DFT results

Q: What does PBEsol give for Au2AgZn (P4/mmm)?
A: The average volume per atom is 16.0 Å³/atom.

Q: What does r2SCAN give for LaNiO2 (P4/mmm) (under an applied pressure of 5 GPa)?
A: The average volume per atom is 12.8 Å³/atom.

Task: estimate the r2SCAN result for Sc6Cu2Zn (Immm).
Answer: average volume per atom 20.2 Å³/atom

Task: estimate the HSE06+D3(BJ) result for BrF5 (Cmc21) (under an applied pressure of 4.5 GPa).
Answer: average volume per atom 12.7 Å³/atom

Task: estimate the r²SCAN+U result for Cu5GaGe5BO18 (P1).
Answer: average volume per atom 16.2 Å³/atom

Task: estimate the HSE06 result for CaInPb (P63/mmc) (under an applied pressure of 2 GPa).
Answer: average volume per atom 27.4 Å³/atom

Q: What does r2SCAN give for Cs3Au2 (Pnma)?
A: The average volume per atom is 48.5 Å³/atom.

Task: estimate the r2SCAN result for Y3Sc5 (P4/mmm).
Answer: average volume per atom 28.5 Å³/atom

Q: What does r2SCAN give for HfRh7As2 (I4/mmm)?
A: The average volume per atom is 15.3 Å³/atom.

Task: estimate the HSE06 result for YNbO4 (P2/c).
Answer: average volume per atom 12.2 Å³/atom
As measured, YNbO4 (C2/c) has a volume of 12.22 Å³/atom (diffraction).

Task: estimate the PBEsol result for TaNi3Si2 (C2/m).
Answer: average volume per atom 12.2 Å³/atom

Task: estimate the r2SCAN result for La2Rh7 (R-3m).
Answer: average volume per atom 17.8 Å³/atom
Experiment gives La2Rh7 (P63/mmc) a volume of 17.63 Å³/atom (diffraction).

Q: What does HSE06 give for AuSi (P63/mmc)?
A: The average volume per atom is 17.9 Å³/atom.

Q: What does r2SCAN give for Y2IrGe2 (P4/mbm)?
A: The average volume per atom is 19.8 Å³/atom.

Q: What does r2SCAN give for BaIr2Ga3 (Cmcm)?
A: The average volume per atom is 19.6 Å³/atom.

Q: What does r²SCAN+rVV10 give for Sn3O2F2 (P21/m)?
A: The average volume per atom is 17.2 Å³/atom.

Task: estimate the r²SCAN+rVV10 result for SnSbAs (P4/nmm).
Answer: average volume per atom 25.4 Å³/atom

Task: estimate the r²SCAN+rVV10 result for K6SnBr8 (R-3).
Answer: average volume per atom 34.3 Å³/atom

Q: What does r²SCAN+rVV10 give for NiPd3Te8 (C2/m)?
A: The average volume per atom is 24.0 Å³/atom.

Q: What does r2SCAN give for Th2In (I4/mcm)?
A: The average volume per atom is 30.8 Å³/atom.

Q: What does r2SCAN give for Mn2FeIr (I-4m2)?
A: The average volume per atom is 13.5 Å³/atom.

Q: What does r2SCAN give for La2Rh2Zn (C2/c)?
A: The average volume per atom is 22.0 Å³/atom.

Q: What does r2SCAN give for RuCuAl (Cmmm)?
A: The average volume per atom is 12.8 Å³/atom.

Q: What does r²SCAN+rVV10 give for BiPoI (P3m1)?
A: The average volume per atom is 39.2 Å³/atom.

Q: What does r2SCAN give for Fr3MoH8 (I-42m)?
A: The average volume per atom is 18.7 Å³/atom.

Task: estimate the GFN1-xTB (tight binding) result for WMo2S2Se4 (P3m1) (remark: doubtful: it relaxed to a cell whose proportions differ from the given one's by over 8%).
Answer: average volume per atom 19.2 Å³/atom

Task: estimate the r²SCAN+D3(BJ) result for MoReS4 (Pmmn).
Answer: average volume per atom 17.7 Å³/atom

Task: estimate the HSE06 result for cubic Laves phase NbCr2 (biaxially strained by +1% in the (001) plane).
Answer: average volume per atom 13.5 Å³/atom
Experiment gives unstrained NbCr2 (Fd-3m) a volume of 14.13 Å³/atom (diffraction).

Q: What does PBEsol give for Sc2NO (R-3m)?
A: The average volume per atom is 11.0 Å³/atom.

Task: estimate the r²SCAN+rVV10 result for a random substitutional alloy of MgZnSe (Mg fraction 0.375) (P63mc).
Answer: average volume per atom 23.8 Å³/atom

Task: estimate the r2SCAN result for ZrNi2Au (I-4m2).
Answer: average volume per atom 14.6 Å³/atom

Task: estimate the PET-MAD-S 1.6 (machine-learned potential) result for In3GaPSb3 (Pm).
Answer: average volume per atom 30.8 Å³/atom